Task: estimate the r2SCAN, harmonic, at constant volume result for Cu3Zr6P8 (Pm).
Answer: lattice specific heat at 298 K in the harmonic approximation (r2SCAN) 379 J/(mol K)

Task: estimate the DFT (r2SCAN) result for Mn2PdAu9 (P4/mmm).
Answer: convex hull distance ΔE_hull 35 meV per atom, cohesive energy Ec 3.61 eV atom⁻¹, total DOS at the Fermi energy 0.33 per eV per atom, unenhanced Sommerfeld coefficient γ 9.4 mJ/(mol K²), crystal density 16.2 g/cm³ and ΔHf (incl. SOC) -0.177 eV atom⁻¹

Q: What does DFT (r2SCAN) give for TaSeS2 (Pnma)?
A: The convex hull distance ΔE_hull is 92 meV per atom, the cohesive energy Ec is 4.91 eV atom⁻¹, the total DOS at the Fermi energy is 0.17 per eV per atom, the unenhanced Sommerfeld coefficient γ is 1.64 mJ/(mol K²), the crystal density is 5.94 g/cm³ and the ΔHf (incl. SOC) is -0.805 eV atom⁻¹.

Q: What does DFT (r2SCAN) give for LaBa2AsO6 (Fm-3m)?
A: The heat capacity at 50 K and constant volume is 51 J/(mol K), the heat capacity at 100 K and constant volume is 105 J/(mol K), the heat capacity at 200 K and constant volume is 170 J/(mol K), the heat capacity at 298 K and constant volume is 203 J/(mol K), the heat capacity at 600 K and constant volume is 235 J/(mol K) and the heat capacity at 1000 K and constant volume is 244 J/(mol K).

Task: estimate the DFT (r2SCAN) result for PtSi3As2 (P1).
Answer: heat capacity at 50 K and constant volume 24.6 J/(mol K), heat capacity at 100 K and constant volume 64.2 J/(mol K), heat capacity at 200 K and constant volume 111.0 J/(mol K), heat capacity at 298 K and constant volume 129.6 J/(mol K), heat capacity at 600 K and constant volume 144.0 J/(mol K) and heat capacity at 1000 K and constant volume 147.6 J/(mol K)

Q: What does DFT (r2SCAN) give for Al4Zn4Ba3 (I-43m)?
A: The convex hull distance ΔE_hull is 52 meV per atom, the cohesive energy Ec is 2.63 eV atom⁻¹, the total DOS at the Fermi energy is 0.52 per eV per atom, the unenhanced Sommerfeld coefficient γ is 13.4 mJ/(mol K²) and the crystal density is 4.68 g/cm³.

Q: What does r2SCAN, harmonic give for Ca3BN3 (P4/mmm)?
A: The upper-to-lower edge frequency ratio of the lowest phonon band gap (r2SCAN, 1 if no gap) is 1.02, the zero-point energy (r2SCAN) is 74.3 meV per atom and the harmonic vibrational entropy at 298 K from r2SCAN is 135.1 J/(mol K).

Task: estimate the r2SCAN+rVV10 result for BaSb (P-6m2).
Answer: S_vib(50 K) 20.0 J/(mol K), S_vib(100 K) 46.4 J/(mol K), S_vib(200 K) 78.4 J/(mol K), S_vib(298 K) 97.8 J/(mol K), S_vib(600 K) 132.4 J/(mol K) and S_vib(1000 K) 157.8 J/(mol K)

Q: What does DFT (r2SCAN) give for In3PtY8 (P63mc)?
A: The convex hull distance ΔE_hull is 0.0 meV per atom, the cohesive energy Ec is 4.46 eV atom⁻¹, the total DOS at the Fermi energy is 0.49 per eV per atom, the unenhanced Sommerfeld coefficient γ is 13.9 mJ/(mol K²), the crystal density is 6.18 g/cm³ and the ΔHf (incl. SOC) is -0.644 eV atom⁻¹.

Q: What does r2SCAN+rVV10 give for amorphous B58Si36C6 at 2.074 g/cm³ (remark: a learned potential made the glass)?
A: The phonon contribution to the entropy at room temperature is 1.56 k_B per atom and the zero-point energy (ZPE) is 92.6 meV per atom.

Task: estimate the DFT (r2SCAN) result for ZnPt2Fe (I4/mmm).
Answer: convex hull distance ΔE_hull 0.0 meV per atom, cohesive energy Ec 4.86 eV atom⁻¹, total DOS at the Fermi energy 0.21 per eV per atom, unenhanced Sommerfeld coefficient γ 1.96 mJ/(mol K²), crystal density 15.05 g/cm³ and ΔHf (incl. SOC) -0.463 eV atom⁻¹

Q: What does PBEsol+DMFT give for Ni2ScSb (P63/mmc) (remark: doubtful: the k-mesh, or the interpolation on it, may be too coarse)?
A: The electronic heat capacity coefficient is 9.952 mJ/(mol K²).

Q: What does DFT (r2SCAN) give for AuPt3Mg4 (R-3m)?
A: The convex hull distance ΔE_hull is 33 meV per atom, the cohesive energy Ec is 4.22 eV atom⁻¹, the total DOS at the Fermi energy is 0.32 per eV per atom, the unenhanced Sommerfeld coefficient γ is 6.08 mJ/(mol K²), the crystal density is 11.44 g/cm³ and the ΔHf (incl. SOC) is -0.770 eV atom⁻¹.

Q: What does DFT (r2SCAN) give for HgAg2SiSe2S2 (Fmm2)?
A: The heat capacity at 50 K and constant volume is 82.4 J/(mol K), the heat capacity at 100 K and constant volume is 129.6 J/(mol K), the heat capacity at 200 K and constant volume is 169.6 J/(mol K), the heat capacity at 298 K and constant volume is 184.0 J/(mol K), the heat capacity at 600 K and constant volume is 195.2 J/(mol K) and the heat capacity at 1000 K and constant volume is 197.6 J/(mol K).

Q: What does PBEsol+DMFT give for Ni2Pd (P-3m1)?
A: The electronic heat capacity coefficient is 74.40 mJ/(mol K²).

Q: What does DFT (r2SCAN) give for Ga2Rh4NiCo (P4/mmm)?
A: The convex hull distance ΔE_hull is 12 meV per atom, the cohesive energy Ec is 5.00 eV atom⁻¹, the total DOS at the Fermi energy is 0.38 per eV per atom, the unenhanced Sommerfeld coefficient γ is 7.12 mJ/(mol K²) and the crystal density is 10.62 g/cm³.

Measurements on PtCaAs (I41md) find a Sommerfeld coefficient of 3.99 mJ/(mol K²) (from the normal-state heat capacity, on a polycrystal and a single crystal).
Q: What does DFT (r2SCAN) give for PtCaAs (I41md)?
A: The convex hull distance ΔE_hull is 7 meV per atom, the cohesive energy Ec is 4.69 eV atom⁻¹, the total DOS at the Fermi energy is 0.35 per eV per atom, the unenhanced Sommerfeld coefficient γ is 2.49 mJ/(mol K²), the crystal density is 8.00 g/cm³ and the ΔHf (incl. SOC) is -1.124 eV atom⁻¹.

Experiment gives YbAs (Fm-3m) a Sommerfeld coefficient of 270 mJ/(mol K²) (zero field, antiferromagnetic state, below 1 K, specific heat), a density of 8520 kg/m³ (NaCl structure, single crystal, X-ray lattice constants) and a formation enthalpy of -61.8 kcal/mol (NaCl structure).
Task: estimate the DFT (r2SCAN) result for rock-salt ytterbium arsenide (YbAs).
Answer: convex hull distance ΔE_hull 0.0 meV per atom, cohesive energy Ec 3.85 eV atom⁻¹, total DOS at the Fermi energy 2.26 per eV per atom, unenhanced Sommerfeld coefficient γ 10.68 mJ/(mol K²), crystal density 8.54 g/cm³ and ΔHf (incl. SOC) -1.459 eV atom⁻¹

Task: estimate the PBEsol+DMFT result for VTeSe (P2/m).
Answer: electronic heat capacity coefficient 15.363 mJ/(mol K²)

Q: What does DFT (r2SCAN) give for ZnPd2Y4 (R-3m)?
A: The convex hull distance ΔE_hull is 73 meV per atom, the cohesive energy Ec is 4.31 eV atom⁻¹, the total DOS at the Fermi energy is 0.61 per eV per atom, the unenhanced Sommerfeld coefficient γ is 10.08 mJ/(mol K²) and the crystal density is 6.19 g/cm³.

Task: estimate the DFT (r2SCAN) result for RhPtCuS4 (Imma).
Answer: S_vib(50 K) 12.6 J/(mol K), S_vib(100 K) 46.2 J/(mol K), S_vib(200 K) 119.0 J/(mol K), S_vib(298 K) 176.4 J/(mol K), S_vib(600 K) 290.5 J/(mol K) and S_vib(1000 K) 377.3 J/(mol K)

Q: What does DFT (r2SCAN) give for Ruddlesden–Popper Ti3Sr4O10?
A: The heat capacity at 50 K and constant volume is 61 J/(mol K), the heat capacity at 100 K and constant volume is 162 J/(mol K), the heat capacity at 200 K and constant volume is 286 J/(mol K), the heat capacity at 298 K and constant volume is 343 J/(mol K), the heat capacity at 600 K and constant volume is 400 J/(mol K) and the heat capacity at 1000 K and constant volume is 415 J/(mol K).

Task: estimate the DFT (r2SCAN) result for Zn2AuIr (P4/mmm).
Answer: convex hull distance ΔE_hull 7 meV per atom, cohesive energy Ec 3.61 eV atom⁻¹, total DOS at the Fermi energy 0.23 per eV per atom, unenhanced Sommerfeld coefficient γ 2.16 mJ/(mol K²), crystal density 14.99 g/cm³ and ΔHf (incl. SOC) -0.243 eV atom⁻¹

As measured, BiSb2 (R-3m) has a density of 7.864 g/cm³ (282.85 K, specific gravity of Bi-Sb alloy).
Q: What does r2SCAN+rVV10 give for BiSb2 (Cm)?
A: The cohesive energy Ec is 2.71 eV atom⁻¹, the total DOS at the Fermi energy is 0.05 per eV per atom, the unenhanced Sommerfeld coefficient γ is 0.33 mJ/(mol K²), the crystal density is 7.73 g/cm³ and the ΔHf (incl. SOC) is 0.018 eV atom⁻¹.